rocksalt PbTe | revPBE (remark: of the electrons alone, at long wavelengths) | refractive index n: 4.96 | refractive index anisotropy (Δn): 0.000; vs measured: refractive index 5.67 (n_infinity, electronic long-wavelength limit)
AlAu6Ge2 in No. 12 | r²SCAN | elastic stiffness C44: 7.4 GPa | elastic stiffness C55: 20.3 GPa | elastic stiffness C66: 25.8 GPa | elastic stiffness C15: -18.0 GPa | elastic stiffness C25: -5.5 GPa | elastic stiffness C35: -4.2 GPa
tetragonal LiMnO2 in I41/amd | r²SCAN+U | maximum atomic magnetic moment μ_max: 3.30 μB | magnetic polarization J: 0.00 T | E(lowest non-FM order) − E(FM): -57 meV per magnetic atom; vs measured: LiMnO2 (Pmmn): ordered moment 3.69 μB (for Mn, 11 K, neutron powder diffraction)
Cu2NiSn in No. 129 | PET-OMat-S (machine-learned potential) | G_H: 32.65 GPa | E_VRH: 90.22 GPa | elastic stiffness constant C11: 171.7 GPa | elastic stiffness constant C12: 86.76 GPa | elastic stiffness constant C13: 121.2 GPa | elastic stiffness constant C33: 139.9 GPa